Simulation summary

CuGaS₂ (P4̄m2), using the CuGaSe₂ cell parameters
functional: HSE06
remark: without LO-TO splitting
highest-frequency Γ mode without LO–TO splitting: 292 cm-1
observed: unstrained CuGaS2 (chalcopyrite, I-42d): highest zone-centre phonon 372 cm⁻¹ (Raman spectroscopy)

CsCuAlF₆ (Pnma)
functional: r2SCAN
theoretical smallest valence-to-conduction band separation at the same k-point: 1.17 eV